Calculated properties

When Rb2Pt3S4 in Fmmm is calculated with HSE, the calculated band gap is 2.37 eV.
We ran G0W0@r2SCAN on LiInSe2 in R-3m and found that its least direct gap by G0W0 from r2SCAN is 2.24 eV and its excess of the least direct gap over the band gap by G0W0 from r2SCAN is 0.27 eV. As measured, LiInSe2 (Pna21) has a band gap of 2.83 eV (300 K, UV-vis-NIR transmission).
We ran PBEsol on HfO2: monoclinic HfO2 with 3 C, 1 F and 1 H added, and 3 O removed, in charge state +2, structure 95853c and found that its energy from the start is -5.54 eV.
When MgZnO2 in R-3m (+4.5% biaxial strain in the (0001) plane) is calculated with LDA, the energy relative to the unstrained cell is 40.31 meV/atom and the mean in-plane stress, positive in tension is 14.88 GPa.
We ran PET-OMat-S (machine-learned potential) on B1 LuS and found that its volume is 19.4 Å³/atom. Experiment gives it a volume of 18.85 Å³/atom (diffraction).
When La3Os in Cmcm is calculated with r²SCAN, the density is 7.98 g/cm³, the cohesive energy is 5.11 eV/atom and the states at Fermi level is 1.082 per eV per atom.
When CoMnVN3 in Cc is calculated with r²SCAN, the largest atomic moment is 3.49 μB, the magnetisation is 0.35 T and the size of the spin polarisation at Fermi level is 100 %.
We ran optB88-vdW on zinc-blende SiGe and found that its volume is 22.2 Å³/atom.
We ran r2SCAN+rVV10 on RbLiBr2 in Cmcm and found that its density is 3.42 g/cm³, its energy above competing phases is -2 meV/atom and its cohesive energy is 3.22 eV/atom.
When LaLu3IrAu3 in Pm is calculated with r²SCAN, the calculated band gap is 0.00 eV.
We ran r²SCAN on Na2Ti3Cl8 in R3m and found that its magnetic moment is 0.00 μB/atom.
When L12 TiCo3 in Pm-3m (u: 7.3, double counting: fixed, kelvin: 600) is calculated with PBEsol+DMFT at 600 K with U = 7.3 eV and a fixed double counting, the magnetic ions' share of the states at the poorer edge of the gap by DMFT, taken as 0 if there is no gap or a wide band sets it is 0.0 %.
We ran GGA-PBE on MgZn3O4 in P3m1 (-0.5% biaxial strain in the (0001) plane) and found that its energy relative to the unstrained cell is 0.454 meV/atom and its mean in-plane stress, positive in tension is -1.040 GPa.
When KNaS in P-43m is calculated with HSE, the calculated band gap is 3.38 eV.
We ran r²SCAN on InSnPN4 in I-4 and found that its volume is 13.8 Å³/atom.
We ran PET-MAD-S 1.6+D3(BJ) (machine-learned potential) on 2H-MoSSe (+2% biaxial strain in the (0001) plane, other dimensions held) and found that its energy relative to the unstrained cell is 10.28 meV/atom and its mean in-plane stress, positive in tension is 4.043 GPa.